Formula & Space group & Case & Theory & Remark & Result & lab value \\
\hline
As3 Ga5 In2 N4 & Cm & - & HSE & - & formation energy -0.13 eV per atom & - \\
C & Fd-3m & Au migration by the interstitial mechanism, diamond-cubic, charge +1 & HSE & - & migration barrier (in all three dimensions) 5.07 eV & - \\
K1 Pu1 Se2 & R-3m & - & r²SCAN+rVV10 & - & effective density of valence states at 300 K 7.9e+18 per cm³; distance to the next valence band of its spin 0.57 eV; distance to the valence top of the other spin 1.66 eV & - \\
sodalite (Na4Al3Si3O12Cl) & - & - & r²SCAN & - & quadrupole coupling size (Al) 1.06 MHz; highest NQR line (Al) 0.318 MHz; field gradient Vzz (Si) 0.26 ×10²¹ V/m²; field gradient's asymmetry (Si) 0.00; field gradient Vzz (O) 5.86 ×10²¹ V/m²; field gradient's asymmetry (O) 0.27 & - \\
PbAg2S2 & P-3m1 & - & WC & - & formation energy -0.27 eV per atom & - \\
Cs1 F6 Na1 Zr1 & P312 & - & GGA-PBEsol & - & lowest optical phonon at the zone centre (negative if imaginary) 53.81 cm⁻¹; mean electronic relative permittivity 1.966; long-wavelength refractive index (mean over directions) 1.402; birefringence (extraordinary less ordinary index) -0.003 & - \\
Ir1 Pt1 V1 W1 & Pmmm & 193Ir Mössbauer spectrum & r²SCAN & - & isomer shift against Ir metal (Ir) 0.88 mm/s & - \\
Ag2Cu7 & P-31m & neutral Cu vacancy (next to 6 Ag and 6 Cu), 27-atom cell & r²SCAN & - & mean outward shift of the defect site's first shell of neighbours -0.009 Å; largest shift of a host atom 0.028 Å & - \\
Sc3VO6 & R-3 & - & r²SCAN+U & - & rms displacement at 298 K (Sc, c) 0.066 Å; rms displacement at 298 K (Sc, perpendicular to c) 0.063 Å; rms displacement at 298 K (V, c) 0.063 Å; rms displacement at 298 K (V, perpendicular to c) 0.058 Å; rms displacement at 298 K (O, c) 0.079 Å; rms displacement at 298 K (O, perpendicular to c) 0.075 Å & - \\
B6 Ga1 O18 Sr6 Y1 & R-3 & holes & HSE06 + spin-orbit coupling & The holes are so heavy that they may hop rather than move in bands, which the calculation assumes & Seebeck coefficient at 300 K (doping 1e+18 per cm³) 807 μV/K; Seebeck coefficient at 300 K (doping 1e+19 per cm³) 609 μV/K; Seebeck coefficient at 300 K (doping 1e+20 per cm³) 411 μV/K; Seebeck coefficient at 300 K (doping 1e+21 per cm³) 215 μV/K & - \\
ordered Al2CSe0.5S0.5 & I-4 & carbon-site vacancy, 2a site at x = 0, y = 0, z = 0, growth conditions giving the lowest defect formation energy & r²SCAN with HSE06 band edges & further charges may be stable & formation energy with Fermi level at valence band top (charge +3) -0.34 eV; formation energy with Fermi level at valence band top (charge +2) -0.63 eV; formation energy with Fermi level at valence band top (charge +1) 0.57 eV; formation energy with Fermi level at valence band top (charge 0) 2.19 eV & - \\
La1 P2 S6 Tl1 & P2_1/c & - & r²SCAN+rVV10 & - & formation energy -1.01 eV per atom & - \\
Co1 Ni5 Pt6 & Cmmm & - & r²SCAN + spin-orbit coupling & - & orbital moments (spins along b, Co) 0.070 μB & - \\
Ni2 Se8 Ta11 & Pnnm & - & r²SCAN & - & volume 19.3 Å³ per atom & volume = 18.81 Å³/atom (293 K, diffraction) \\
Ba12AgAu5 & C2/m & - & r²SCAN+rVV10 & - & formation energy -0.44 eV per atom & - \\
Ba2 Cl7 Er1 & P2_1/c & - & r²SCAN+rVV10 & - & elastic constant (C44) 19.8 GPa; elastic constant (C55) 17.1 GPa; elastic constant (C66) 16.9 GPa; elastic constant (C15) -0.2 GPa; elastic constant (C25) -0.6 GPa; elastic constant (C35) 1.2 GPa & - \\
Ag1 Au1 Pt1 & P3m1 & - & r²SCAN & - & states at the Fermi level 0.37 per eV per atom & - \\
Co1 Mn3 & I4/mmm & - & r²SCAN + spin-orbit coupling & - & orbital moments (spins along c, Co) 0.048 μB; orbital moments (spins along a, Co) 0.047 μB & - \\
Be5 P2 Si1 & I-4m2 & - & r²SCAN+rVV10 & - & calculated least direct gap 0.52 eV & - \\
Au2 Ni1 & I4/mmm & - & r²SCAN & - & unscreened plasma energy of free electrons 5.24 eV; plasmonic quality −ε1/ε2 at 633 nm 0.60; sunlight absorbed by an opaque piece 32 %; daylight through a 10 nm film 26 %; mean interband ε2 from 800 to 2500 nm 46 & - \\
Sr2WMoO6 & P21/c & - & r²SCAN+U & - & elastic constant (C46) -5.0 GPa & - \\
RbRhS2 & R-3m & - & SevenNet-0 (machine-learned potential) & - & bulk modulus 54 GPa & - \\
Pt9 Sb2 Zr1 & P4/mmm & - & r²SCAN & - & calculated band gap with spin-orbit coupling 0.00 eV & - \\
As1 Ge1 Si1 & R-3m & temperature: 300 & Boltzmann equation in r²SCAN+D4 & - & mean lattice thermal conductivity at 300 K by the Boltzmann equation in r2SCAN 38.03 W/(m K); lattice thermal conductivity in r2SCAN with dispersion forces at 300 K in the worst direction 3.07 W/(m K); ratio of the best direction's lattice thermal conductivity to the worst's at 300 K by the Boltzmann equation in r2SCAN 18.09; mean width of the phonons, as a share of their frequency, in r2SCAN with dispersion forces at 300 K 0.4 %; share of the lattice thermal conductivity that is tunnelling between modes at 300 K by the Boltzmann equation in r2SCAN 0.26 % & - \\